1. orthorhombic SnSrO3 in Pnma, No. 62: DD-r2SCANH with spin-orbit coupling theoretical band-gap energy 4.7 eV; vs measured: optical gap = 4.06 eV (perovskite)
2. HHgOF in Pnma, No. 62: HSE06 theoretical band-gap energy 1.9 eV
3. GaTaTiC in P-3m1, No. 164, under biaxial strain of +1.5% in the (0001) plane: r2SCAN theoretical band-gap energy 0.0 eV
4. YbP2N4 in Cc: r2SCAN theoretical band-gap energy 0.9 eV
5. Sn2Sr in Fd-3m, No. 227: HSE06 theoretical band-gap energy 0.0 eV
6. Pt2DySi in Pnma, No. 62: r2SCAN (remark: 4f levels left out) theoretical band-gap energy 0.0 eV
7. Ca4Al6O13 in I-43m: GW (G0W0@r2SCAN) theoretical band-gap energy 6.8 eV
8. Si7C in Pmm2, No. 25: HSE06 theoretical band-gap energy 0.2 eV
9. Zr2MoGe2Si4 in C222: LDA theoretical band-gap energy 0.0 eV
10. cubic SnTe, structure relaxed at the r²SCAN level: DD-r2SCANH (remark: without spin–orbit coupling, which may invert its bands) theoretical band-gap energy 0.2 eV; vs measured: band gap = 0.18 eV (rock salt)
11. FeVB2O6 in R-3, No. 148: r2SCAN+U theoretical band-gap energy 1.2 eV
12. Mo2TeSe3 in P3m1: r2SCAN+rVV10 theoretical band-gap energy 0.8 eV; vs measured: Mo2TeSe3 (alloy, P63/mmc): optical gap = 1.42 eV (1 layer, photoluminescence peak)